DFT results

HfVSe₄ [C2/m, #12] by r2SCAN+rVV10 => bulk modulus B 36 GPa
Ba₅TiN₄F₂ [Amm2, #38] by DFT (r2SCAN) => bulk modulus B 61 GPa
Y2Cu2O5 [Pmmn] by r2SCAN+U => bulk modulus B 119 GPa
Sr2LaFe2O7 [Cmme] by DFT (r2SCAN) => bulk modulus B 149 GPa
ScCdPt₄ [F4̄3m, #216] by hybrid DFT (HSE06) => bulk modulus B 190 GPa
Rb₆AlSb₃ [P2₁/m, #11] by r2SCAN+rVV10 => bulk modulus B 16 GPa
La2Zn3Al6 [P-62m] by DFT (r2SCAN) => bulk modulus B 77 GPa
ZrSiAs₂ [Pm, #6] by DFT (r2SCAN) => bulk modulus B 108 GPa
BaNiC₂ [P4/mmm, #123] by r2SCAN+rVV10 => bulk modulus B 67 GPa
Sr₆MgIn₅ [Immm, #71] by DFT (r2SCAN) => bulk modulus B 29 GPa
Na₂In₂GeSe₆ [Cc, #9] by r2SCAN+rVV10 => bulk modulus B 22 GPa
MgGa₂GeN₄ [I4̄2m, #121] by DFT (r2SCAN) => bulk modulus B 183 GPa
TiTaWMo [Pm] by PET-OMat-S (machine-learned potential) => bulk modulus B 201 GPa
In₄SiS₄ [Cc, #9] by r2SCAN+rVV10 => bulk modulus B 24 GPa
LaYIn2 [Fm-3m] by DFT (r2SCAN) => bulk modulus B 56 GPa
FeVTe₃ [P2₁/m, #11] by r2SCAN+rVV10 => bulk modulus B 27 GPa
CsSc₄FeIrTe₂ [P4/mmm, #123] by DFT (PBEsol) => bulk modulus B 43 GPa
NbFeGa [P6̄2m, #189] by DFT (r2SCAN) => bulk modulus B 147 GPa
Ti₂CrIr₂NiAl₂ [P4̄m2, #115] by DFT (LDA) => bulk modulus B 225 GPa
LaSnBi₂ [P4/mmm, #123] by r2SCAN+rVV10 => bulk modulus B 58 GPa
cubic Na₂S by DFT (r2SCAN) => bulk modulus B 31 GPa [measured: bulk modulus = 49.4 GPa (antifluorite, isothermal, literature value used as model input)]
Sc₄RhAgAu₂ [R3̄m, #166] by DFT (r2SCAN) => bulk modulus B 115 GPa
MnSnSe₄ [P1̄, #2] by r2SCAN+rVV10 => bulk modulus B 34 GPa
CaMgO₂ [Pnma, #62] by DFT (r2SCAN) => bulk modulus B 127 GPa
TiSb₂ [I4/mcm, #140] by DFT (r2SCAN) => bulk modulus B 94 GPa [measured: bulk modulus = 91 GPa (CuAl2-type, resonant ultrasound spectroscopy)]
Ba₂AuBi [Fm3̄m, #225] by DFT (PBEsol) => bulk modulus B 35 GPa
AlSiP₃ [Pnma, #62] by DFT (r2SCAN) => bulk modulus B 92 GPa
Sc5Ga4 [C2/m] by DFT (PBEsol) => bulk modulus B 78 GPa
Co2SiO4 [Pnma] by r2SCAN+U => bulk modulus B 150 GPa [measured: bulk modulus = 148.2 GPa (ultrasonic resonance)]
La₆InBi₂Te₃ [C2/m, #12] by r2SCAN+rVV10 => bulk modulus B 54 GPa
YHfPd₆ [P4/mmm, #123] by DFT (r2SCAN) => bulk modulus B 162 GPa
Rh₆CuAl₅ [Cmmm, #65] by DFT (r2SCAN) => bulk modulus B 215 GPa